Computed values

At the DFT-r2SCAN level, chalcopyrite CuBS<sub>2</sub> shows a r2SCAN band gap at room temperature of 1.82 eV. In experiments on CuBS2 (I-42d), the band gap is 3.61 eV (powder, UV-Vis diffuse reflectance).